Li2CaSiO4 (Pmn21, no. 31)
functional: DFT (r2SCAN)
average volume per atom: 10.7 A^3/atom
measured: Li2CaSiO4 (I-42m): volume 10.33 Å³/atom (diffraction)

WMoGe2Si2 (P4mm)
functional: MACE-MPA-0 (machine-learned potential)
modulus of rigidity (Hill average): 149.4 GPa
Young's modulus (Voigt–Reuss–Hill average): 359.9 GPa
second-order elastic constant C11: 391.2 GPa
second-order elastic constant C12: 136.3 GPa
second-order elastic constant C13: 94.75 GPa
second-order elastic constant C33: 396.2 GPa

MgSn4O2(BO3)2 (P-4, no. 81)
functional: DFT (r2SCAN)
E_form: -1.88 eV/atom

Mg15Os6Sb2H36 (P-3m1, no. 164)
functional: hybrid DFT (HSE06)
calculated E_gap: 1.45 eV

TlCdI3 (Pnma, no. 62)
functional: HSEsol
total magnetic moment per atom: 0.00 μ_B/atom

GaIn2 (Fm-3m, no. 225)
functional: DFT (r2SCAN)
average volume per atom: 25.4 A^3/atom

ZnHf(BO3)2 (R-3, no. 148)
functional: PBEsol, quasi-harmonic to first order
PBEsol coefficient of linear thermal expansion (CLTE) at 300 K, averaged over the three axes: 7.1 ppm/°C
PBEsol mean coefficient of linear thermal expansion (CLTE) between 300 and 1000 K: 8.4 ppm/°C
average Grüneisen parameter at 300 K (PBEsol): 1.18

AgCoS2 (R-3m)
functional: r²SCAN+rVV10
mass per unit volume: 5.66 g cm⁻³
energy above the lowest-energy combination of other phases: -29 meV atom⁻¹
atomisation energy per atom: 3.99 eV/atom

Ta2Si2C3P2 (P-3m1, no. 164)
functional: r²SCAN+rVV10
total magnetic moment per atom: 0.00 μ_B/atom

Cu4Al3 (R-3m, no. 166), (11-20) facet, 4.0 Å film
functional: RPBE
DOS near EF (about ±0.2 eV): 0.357 states/eV per atom

KAuS2 (P4/mbm, no. 127)
functional: hybrid DFT (HSE06)
calculated E_gap: 2.04 eV

ScB2C2 (Pbam, no. 55)
functional: DFT (r2SCAN)
total magnetic moment per atom: 0.00 μ_B/atom

Ag2PS3 (P-1, no. 2)
functional: r²SCAN+D4
calculated minimum direct band gap: 2.26 eV

Ba2CuO2Br (R-3m, no. 166)
functional: PET-OMAD-S (machine-learned potential)
compression modulus: 43 GPa

Cs5AuSn4 (P-4m2, no. 115)
functional: hybrid DFT (HSE06)
calculated E_gap: 0.67 eV

Rb2KTbF6 (R3, no. 146)
functional: DFT-PBEsol
E_form: -3.31 eV/atom

Sr2SnF6 (P4/nmm, no. 129)
functional: r²SCAN+rVV10
total magnetic moment per atom: 0.00 μ_B/atom

MnCo3 (R-3m, no. 166)
functional: DFT (r2SCAN)
total magnetic moment per atom: 2.27 μ_B/atom
measured: Co0.75Mn0.25 (alloy, Fm-3m): saturation moment per atom 0.5 μB (magnetisation)

CdSb2O6 (P-31m)
functional: DFT (r2SCAN)
calculated Kane energy at the minimum direct band gap: 1.74 eV

AlB2-type ScB2 (P6/mmm), at 3 GPa
functional: DFT-PBE
lowest zone-centre optic mode frequency (negative when imaginary): 424.4 cm⁻¹

ScInN2 (R-3m, no. 166)
functional: DFT-PBEsol
unit-cell parameter a: 3.246 Å
unit-cell parameter c: 15.54 Å
mass per unit volume: 6.597 g cm⁻³
average nearest-neighbor distance: 2.260 Å
shortest bond length from In to its first coordination sphere: 2.317 Å
first-shell In bond distance (max.): 2.317 Å

Ta4Co3 (P6/mmm, no. 191)
functional: DFT (r2SCAN)
maximum magnetic moment on an individual atom: 1.20 μB
magnetic polarization J: 0.00 T
absolute DOS spin polarization at EF: 0.0 %
energy of the lowest non-ferromagnetic order relative to the ferromagnetic state: -9 meV per magnetic atom

Li2CrO3 (P2/c, no. 13)
functional: r²SCAN+U
maximum magnetic moment on an individual atom: 1.55 μB
magnetic polarization J: 0.00 T
energy of the lowest non-ferromagnetic order relative to the ferromagnetic state: -35.6 meV per magnetic atom

rock-salt KF
functional: r²SCAN0
calculated E_gap: 9.49 eV
measured: band gap 10.9 eV (rocksalt, 80 K, direct, Γ15(3/2)-Γ1 interband threshold, optical absorption)

CuZn2GaTe4 (I-42m, no. 121)
functional: hybrid DFT (HSE06)
average volume per atom: 28.4 A^3/atom

Pt2PdSi (I4/mcm, no. 140)
functional: DFT (r2SCAN)
spectrally averaged (700–1350 nm) volume-normalised absorption of a small nanosphere in water: 4.4 μm² per μm³
spectrally averaged (400–700 nm) volume-normalised absorption of a small nanosphere in water: 13.2 μm² per μm³

NaPCO (R3m, no. 160)
functional: LAK
average electron effective mass: 1.39 m₀

α-ZnSO4
functional: DFT (r2SCAN)
total magnetic moment per atom: 0.00 μ_B/atom

HoTe3 (Cmcm)
functional: r²SCAN+rVV10
E_form: -1.05 eV/atom

Cs3Br2Cl (P-3m1, no. 164)
functional: DFT-PBEsol
average electron effective mass: 0.31 m₀

LaYCoMnO6 (P-1, no. 2)
functional: DFT (r2SCAN)
maximum magnetic moment on an individual atom: 2.64 μB
magnetic polarization J: 0.61 T

Li5Bi (R32, no. 155)
functional: DFT-PBE
average volume per atom: 19.8 A^3/atom